rhombohedral cesium hexafluorobromate(V) (CsBrF6) [R-3m], biaxially strained by +2.25% in the (11-20) plane, cell otherwise fixed by HSE06 hybrid DFT (remark: without LO-TO splitting) → highest optical phonon frequency at Γ 590 cm⁻¹ [expt.: unstrained CsBrF6 (R-3): highest zone-centre phonon = 562 cm⁻¹ (powder, Raman)]